When Co2MnSi (Fm-3m, Z = 4, powder X-ray diffraction) is measured, the unit cell volume is 180 Å³, or 11.25 Å³ per atom.

When GaRu (CsCl type, Pm-3m, 2 atoms per cell) is measured, the unit cell volume is 27.27 Å³, or 13.64 Å³ per atom.

Researchers measured ZrN (fcc metal lattice, Fm-3m, 8 atoms per cell, 298 K) and found that its unit cell volume is 96.39 Å³, or 12.05 Å³ per atom.

Researchers measured Pr3Si6N11 (P4bm, Z = 2, diffraction) and found that its unit cell volume is 493.9 Å³, or 12.35 Å³ per atom.

Researchers measured MnAlGe (tetragonal, P4/nmm, 6 atoms per cell, X-ray diffraction) and found that its unit cell volume is 90.86 Å³, or 15.14 Å³ per atom.

When Cs3Co(NO2)6 (J2_1 or related cubic structure, Fm-3, 88 atoms per cell) is measured, the unit cell volume is 1394 Å³, or 15.84 Å³ per atom.

When Gd2S3 (Pnma, Z = 4, 293 K, diffraction) is measured, the unit cell volume is 441.3 Å³, or 22.06 Å³ per atom.

When Pb2Bi2Se5 (Pb2Bi2Se5 type, P-3m1, Z = 1) is measured, the unit cell volume is 253.2 Å³, or 28.14 Å³ per atom.

Researchers measured Fe3BO6 (Pnma, 40 atoms per cell, diffraction) and found that its unit cell volume is 384.1 Å³, or 9.60 Å³ per atom.

Researchers measured Ba3Al3As5 (R-3c, hexagonal axes, 198 atoms per cell, 200 K, diffraction) and found that its unit cell volume is 5764 Å³, or 29.11 Å³ per atom.

Researchers measured C6H13ONCl2 (P-1, 46 atoms per cell, 120 K, diffraction) and found that its unit cell volume is 439 Å³, or 9.54 Å³ per atom.

Researchers measured Gd3Sc2Al3O12 (garnet, Ia-3d, Z = 8) and found that its unit cell volume is 1916 Å³, or 11.97 Å³ per atom.

When LiMgSnPd (F-43m, 16 atoms per cell, powder X-ray diffraction) is measured, the unit cell volume is 263.6 Å³, or 16.47 Å³ per atom.

When HoB12 (cubic dodecaboride, Fm-3m, Z = 4) is measured, the unit cell volume is 420.5 Å³, or 8.09 Å³ per atom.

When TiClO (Pmmn, Z = 2, diffraction) is measured, the unit cell volume is 102.9 Å³, or 17.14 Å³ per atom.

Researchers measured TbNiH3SO7 (Pnma, Z = 4, 223 K, diffraction) and found that its unit cell volume is 527.1 Å³, or 10.14 Å³ per atom.

Researchers measured BaAlBO3F2 (P-6, 16 atoms per cell, 296 K, diffraction) and found that its unit cell volume is 194.6 Å³, or 12.16 Å³ per atom.

Researchers measured MgZn2 (β'2, hexagonal, P63/mmc, Z = 4, disc precipitate in Mg-Zn alloy) and found that its unit cell volume is 198.6 Å³, or 16.55 Å³ per atom.

When Li2CrO4 (phenacite structure, R-3, hexagonal axes, Z = 18, X-ray diffraction) is measured, the unit cell volume is 1598 Å³, or 12.68 Å³ per atom.

When CdS (zincblende, F-43m, 8 atoms per cell) is measured, the unit cell volume is 198.7 Å³, or 24.83 Å³ per atom.

Researchers measured SrSe (rock-salt (B1), Fm-3m, 8 atoms per cell) and found that its unit cell volume is 242.3 Å³, or 30.28 Å³ per atom.

Researchers measured CrSe (NiAs type, P63/mmc, 4 atoms per cell, given for 50-53.5 at% Se) and found that its unit cell volume is 70.6 Å³, or 17.65 Å³ per atom.

When La3InNiS7 (P63, Z = 2, 173 K, diffraction) is measured, the unit cell volume is 560.2 Å³, or 23.34 Å³ per atom.

Researchers measured NiAl (B2, Pm-3m, Z = 1, powder, mechanically alloyed from Ni-40Al-5Nb-5C, coexisting with NbC, probably Ni-rich) and found that its unit cell volume is 23.52 Å³, or 11.76 Å³ per atom.

Researchers measured Mg3Ce (BiF3 type, Fm-3m, Z = 4) and found that its unit cell volume is 415.2 Å³, or 25.95 Å³ per atom.

When SbSI (Pnma, 12 atoms per cell, powder, 300 K, synchrotron XRD) is measured, the unit cell volume is 355.2 Å³, or 29.60 Å³ per atom.

When NbO (Pm-3m, 6 atoms per cell, diffraction) is measured, the unit cell volume is 74.63 Å³, or 12.44 Å³ per atom.

When LuBr3 (FeCl3 type, R-3, hexagonal axes, 24 atoms per cell) is measured, the unit cell volume is 799.4 Å³, or 33.31 Å³ per atom.

Researchers measured Li(SiRh)2 (P4/mbm, 10 atoms per cell, X-ray diffraction) and found that its unit cell volume is 133.8 Å³, or 13.38 Å³ per atom.

When Mo8Ga41 (V8Ga41 type, R-3, hexagonal axes, 147 atoms per cell) is measured, the unit cell volume is 2569 Å³, or 17.48 Å³ per atom.

When Bi4(SiO4)3 (eulytite, I-43d, 76 atoms per cell) is measured, the unit cell volume is 1091 Å³, or 14.35 Å³ per atom.

When Ti2Ga3 (P4/m, Z = 2, diffraction) is measured, the unit cell volume is 158.3 Å³, or 15.83 Å³ per atom.